Laboratory data

In the laboratory, Ru (P63/mmc, 2 atoms per cell) shows a volume of the unit cell of 26.96 Å³.
According to lab measurements, InP2H5O7 (P63mc, Z = 2, 293 K, diffraction) has a volume of the unit cell of 339.3 Å³.
According to lab measurements, TaTe4 (P4/mcc, 10 atoms per cell, X-ray diffraction) has a volume of the unit cell of 289.1 Å³.
In the laboratory, SrPt4Ge12 (filled skutterudite, Im-3, Z = 2) shows a volume of the unit cell of 649.5 Å³.